DFT results

formula & symmetry & system & expt. & theory & remark & result \\
\hline
delafossite CuAlO2 & R-3m & (0001) biaxial strain, ε = -2% & unstrained CuAlO2 (delafossite, R-3m): thermal conductivity = 3.5 W/(m K) (298 K, bulk material) & DFT (PBEsol) & doubtful & κph ∥ c at 300 K 84.47 W/(m·K) \\
rock-salt CaSe & Fm-3m & - & - & DFT-LDA & - & effective mass of electrons 0.37 m_0 \\
HgZn2S3 & P3m1 & - & - & AM05 & - & lowest Γ-point phonon frequency excluding acoustic modes (imaginary reported as negative) 36.89 cm⁻¹ \\
hexagonal graphite (C) & - & - & volume = 8.82 Å³/atom (diffraction) & GFN1-xTB (tight binding) & - & volume 9 Å³/atom \\